Computed values

Formula	Symmetry	Case	Method	Remark	Result	lab value
zirconium dioxide	Pca2_1, orthorhombic	Fe_i	r2SCAN with HSE06 band edges	further charges may be stable	number of unpaired electrons per defect of charge +4 2; number of unpaired electrons per defect of charge +3 1; number of unpaired electrons per defect of charge +1 3; number of unpaired electrons per defect of charge -1 1	-
B1 Mn1 O3	C2/c, monoclinic	calculated at 300 K	r2SCAN+U	-	median speed of the phonons responsible for heat conduction along the easiest heat-flow direction 3.2 km/s; median relaxation time τ of the heat carriers in the direction of maximum thermal conductivity 5.4 ps	-
Pd2AgSe	Cmcm	-	r²SCAN	-	formation energy per atom -0.13 eV/atom	-
B2 O8 Si2 Sr1(101) surface	Pnma, orthorhombic	outermost layer a half layer of O, subsurface Sr, from the bulk band edges	r²SCAN	-	VBM depth below vacuum 6.97 eV	-
La1 Ni9 Zn2	P4/mbm, tetragonal	-	r²SCAN	-	zz component of the La electric-field-gradient tensor in its principal axis system -2.45 ×10²¹ V/m²; quadrupole asymmetry parameter for lanthanum 0.00; absolute value of eQV_zz/h at the lanthanum nucleus 12.2 MHz; highest nuclear quadrupole resonance frequency of lanthanum 2.61 MHz; zz component of the Zn electric-field-gradient tensor in its principal axis system 1.14 ×10²¹ V/m²; quadrupole asymmetry parameter for zinc 0.58	-
Nb1 Ru2 Zn1	P4/mmm, tetragonal	-	r²SCAN	-	Drude plasma energy ħΩ_p 4.75 eV; root mean square (RMS) electron velocity on the Fermi surface 5.54 ×10⁵ m/s; figure of merit ρ0λ 12.8 ×10⁻¹⁶ Ω m²; minimum unscreened plasma frequency 3.61 eV; largest principal plasma frequency 5.23 eV; product of resistivity and electron mean free path along the most favourable axis 10.6 ×10⁻¹⁶ Ω m²	-
anatase titanium dioxide	I4_1/amd, tetragonal	N_O–H_i pair	r²SCAN	-	binding energy of the complex ((N_O–H_i)^{0} formed from N_O^{-} + H_i^{+}, > 0 is attractive) 0.55 eV	-
barium digermanate	Cmce, orthorhombic	Al_Ge, Wyckoff site 8f, x = 0, y = 0.17, z = 0.82	r2SCAN with HSE06 band edges	further charges may be stable	number of unpaired electrons per defect of charge 0 1; number of unpaired electrons per defect of charge -1 0.00	-
ordered RbI0.75Br0.25	Cmmm, orthorhombic	-	r2SCAN+rVV10	-	electron effective mass m* 0.36 mₑ	-
Ti6Co5Zn	Immm	-	r²SCAN	-	nearest-neighbour Ti–Co distance 2.58 Å; nearest-neighbour Ti–Zn distance 2.64 Å	-
Mg4Nb2O9	P321	P321 order with 50% unlike pairs	r²SCAN	-	formation energy per atom -2.92 eV/atom	Mg4Nb2O9 (P-3c1): formation enthalpy = -4424 kJ/mol (powder, DSC heat of reaction of MgO with Nb2O5)
Rb4HClBr2	P2/m	-3% uniaxial strain along [001], other dimensions held	HSE	-	computed Eg (direct) 4.796 eV; strain energy per atom 2.435 meV per atom; stress along the uniaxial loading direction (positive for tension) -0.709 GPa	-
Mg1 Nb6 O16	P1, triclinic	-	r²SCAN	-	formation energy per atom -2.88 eV/atom	-
scandium aluminate	P2_1/m, monoclinic	-	DFT-LDA	-	mean atomic volume 11.5 Å3/atom	ScAlO3 (Pnma): volume = 9.30 Å³/atom (283 K, diffraction)
Ca2MgPd2	P4/mbm	-	r²SCAN	-	Fermi-level DOS projected onto Ca 3d orbitals (per eV per Ca atom) 0.36; Fermi-level DOS projected onto Pd 4d orbitals (per eV per Pd atom) 0.12	-
C13H13ClN2O	P-1, triclinic	-	r2SCAN+rVV10	-	nearest-neighbour H–O distance 0.97 Å; nearest-neighbour H–N distance 1.02 Å; nearest-neighbour C–H distance 1.08 Å; nearest-neighbour C–N distance 1.33 Å; shortest C–C bond length 1.35 Å; nearest-neighbour H–Cl distance 2.18 Å	-
Fe (110) (Im-3m) grown on Ru (0001) (P6_3/mmc), coincidence cell 3	-	-	r2SCAN+rVV10	-	work of interfacial separation 5.53 J m-2; d_min (film–substrate) 2.49 Å; junction contact potential -0.0604 eV	-
Cu1 Ni1 W2	Pmm2, orthorhombic	-	HSE	doubtful: differences from other cells or methods may come from unequal k-meshes, smearings or other settings; without LO-TO splitting	maximum zone-center phonon frequency (no LO-TO splitting) 247 cm^-1	-
ordered W0.25Mo0.75S1.5Te0.5	P3m1, trigonal	(0001) biaxial strain, ε = +1.2%	HSE	-	computed E_gap 0.65 eV	-
ordered Mg0.5Zn0.5S0.5Se0.5	Pmm2, orthorhombic	-	GGA-PBEsol	without LO-TO splitting	maximum zone-center phonon frequency (no LO-TO splitting) 343 cm^-1	-
Ca3 Li2 O8 Sc4	P-3m1, trigonal	-	r²SCAN	-	bulk modulus 143 GPa	-
BaMnP2Se8	P-3	(11-20) surface, 9.1 Å film	WC	-	largest single-site spin moment (m_max) 3.675 μB	-
Cu2 S2 Sr1	I4/mmm, tetragonal	-	r²SCAN	-	bulk modulus 77 GPa	-
ordered YAgTe1.5S0.5	Cm, monoclinic	-	r2SCAN+rVV10	-	elastic stiffness constant C46 -3.8 GPa	-